Q: What does DFT (LDA) give for Sc2IrCo (Fm-3m)?
A: The formation energy is -0.75 eV/atom.

Q: What does r2SCAN+rVV10 give for GdO(NO2) (Cmme, No. 67)?
A: The volume is 13.8 Å³/atom.

Task: estimate the r2SCAN+U+rVV10 result for Fe2PoBr8 (C2/m).
Answer: electron mass (along a) 0.81 m_e, electron mass (along b) 2.1 m_e and electron mass (along c) 3.1 m_e

Task: estimate the DFT-r2SCAN result for Y3Ag2Ga4 (C2/m, No. 12).
Answer: formation energy -0.62 eV/atom

Task: estimate the r2SCAN+rVV10 result for Y6BiAs4 (Cmcm, No. 63).
Answer: volume 26.4 Å³/atom

Q: What does HSE06+SOC give for holes in Te (tellurium) (R-3, No. 148)?
A: The highest power factor over relaxation time (300 K) is 54 ×10¹⁰ W/(m K² s), the highest power factor over relaxation time (600 K) is 120 ×10¹⁰ W/(m K² s) and the highest power factor over relaxation time (900 K) is 150 ×10¹⁰ W/(m K² s).

Task: estimate the r2SCAN+rVV10 result for boussingaultite ((NH4)2Mg(SO4)2·6H2O).
Answer: mean Bader basin volume (N) 16.3 Å³, mean Bader basin volume (H) 2.0 Å³, mean Bader basin volume (Mg) 4.6 Å³, mean Bader basin volume (S) 3.6 Å³ and mean Bader basin volume (O) 17.5 Å³

Task: estimate the PBEsol0 result for O1-nickel(IV) oxide (-0.8% [1-100] uniaxial strain).
Answer: calculated smallest direct gap 3.683 eV

Task: estimate the r2SCAN+DMFT at 600 K with a fixed double counting result for Co4Ni5 (I4/mmm, No. 139) (double counting: fixed, bands: r2scan, kelvin: 600).
Answer: magnetic ions' share of the states at the poorer edge of the gap by DMFT, taken as 0 if there is no gap or a wide band sets it 0.00 %

Q: What does DFT-PBEsol give for HfRhIn5 (P4/mmm, No. 123)?
A: The density of states within about 0.2 eV of the Fermi level is 0.416 states/eV per atom.

Task: estimate the r2SCAN+D3(BJ)-ATM result for Sr3CaS3O (Amm2, No. 38).
Answer: static dielectric constant 15.7

Q: What does DFT-r2SCAN give for HgMnIO6 (C2, No. 5)?
A: The nearest neighbours (I–O) is 1.86 Å, the nearest neighbours (Mn–O) is 1.92 Å and the nearest neighbours (Hg–O) is 2.34 Å.

Task: estimate the DFT-PBEsol result for Mg4PdSn (I422, No. 97).
Answer: lowest optical phonon at the zone centre (negative if imaginary) 77.90 cm⁻¹

Q: What does r2SCAN+rVV10 give for Se0.52Si0.48 glass (remark: a learned potential made the glass; its conductivities tend to be high)?
A: The Cahill-Pohl minimum thermal conductivity at 300 K is 0.41 W/(m K), the Cahill-Pohl minimum thermal conductivity at high temperature is 0.43 W/(m K), the longitudinal speed of sound is 3.30 km/s and the transverse speed of sound is 1.89 km/s.

Task: estimate the DFT-r2SCAN result for SrAg2Au10 (Fmmm, No. 69).
Answer: interband ε2 (3 eV) 7.4 and interband ε2 (5 eV) 4.9

Q: What does EAM (force field) give for Ni2AgCu2Al5 (C2/m, No. 12) (under biaxial strain of -1.2% in the (010) plane) (remark: doubtful: it relaxed to a cell whose proportions differ from the given one's by over 8%)?
A: The energy relative to the unstrained cell is 1.457 meV/atom and the mean in-plane stress, positive in tension is -1.248 GPa.

Task: estimate the DFT-r2SCAN result for BaPtF6 (barium hexafluoroplatinate(IV)) (R-3, No. 148).
Answer: shear modulus 27 GPa and Young's modulus 66 GPa

Q: What does DFT-r2SCAN give for Ba4CuN3 (P2/m, No. 10)?
A: The density is 5.01 g/cm³, the energy above competing phases is 61 meV/atom, the cohesive energy is 3.82 eV/atom and the states at Fermi level is 0.23 per eV per atom.

Task: estimate the DFT-r2SCAN result for TaGe (P213, No. 198) (face: (1 1 0), rich: Ge).
Answer: surface energy of the lowest termination of (110) at the Ge-rich limit 1.37 J/m²

Task: estimate the PBEsol+SOC result for HfGeS (P4/nmm).
Answer: superconducting temperature at other mu star (0.10) 0.00 K and superconducting temperature at other mu star (0.16) 0.00 K

Task: estimate the DFT-HSE06 result for MgV4O10 (Amm2, No. 38).
Answer: magnetic moment 0.00 μB/atom

Q: What does DFT-r2SCAN give for ZrIn5 (P4/mmm, No. 123)?
A: The resistivity times mean free path along worst axis is 16.0 ×10⁻¹⁶ Ω m².

Task: estimate the WC result for Sr2RuPt3Si4 (P-4m2, No. 115).
Answer: volume 17.9 Å³/atom

Q: What does DFT-r2SCAN give for BaMg2ZnGa (I4mm)?
A: The field gradient Vzz (Ga) is 2.84 ×10²¹ V/m², the field gradient's asymmetry (Ga) is 0.00, the quadrupole coupling size (Ga) is 11.7 MHz and the highest NQR line (Ga) is 5.86 MHz.

Task: estimate the DFT-HSE06 result for WSi2O6 (C2/c, No. 15).
Answer: sizes of the largest moments within atomic spheres (W) 0.90 μB

Q: What does DFT-r2SCAN give for AuGaS2 (Cc, No. 9)?
A: The bulk over shear modulus is 1.72, the longitudinal sound speed is 3.00 km/s, the transverse sound speed is 1.72 km/s, the mean sound speed is 1.91 km/s, the Debye temperature is 203 K and the minimum lattice thermal conductivity is 0.46 W/(m K).

Q: What does DFT-r2SCAN give for DyGa (Cmcm)?
A: The electrons per atom (filled shells, Dy 5d) is 1.9, the band centre from the Fermi level (filled shells, Dy 5d) is -1.61 eV, the electrons per atom (filled shells, Ga 4s) is 1.1, the band centre from the Fermi level (filled shells, Ga 4s) is -6.18 eV, the electrons per atom (filled shells, Ga 4p) is 2.4 and the band centre from the Fermi level (filled shells, Ga 4p) is -1.82 eV.

Q: What does r2SCAN+U give for CuCoO2 (P42/mmc)?
A: The calculated least direct gap is 1.33 eV.

Task: estimate the r2SCAN+rVV10 result for CsInSnBr6 (P312).
Answer: electron mass (in the ab plane) 1.3 m_e and electron mass (along c) 0.93 m_e

Task: estimate the r2SCAN+rVV10 result for amorphous Si63La37 oxynitride with 22% N (remark: a learned potential made the glass).
Answer: density 4.34 g/cm³

Q: What does BLYP give for gamma-cuprous iodide (F-43m, No. 216)?
A: The static dielectric constant is 9.4.
When CuI (F-43m) is measured, the static permittivity is 6.5 (experimental value quoted from Hanson et al.).

Q: What does r2SCAN+rVV10 give for C7H7ClN4 (P21/c, No. 14)?
A: The mean Bader charge (C) is 0.67 e, the mean Bader charge (H) is 0.19 e, the mean Bader charge (N) is -1.31 e and the mean Bader charge (Cl) is -0.79 e.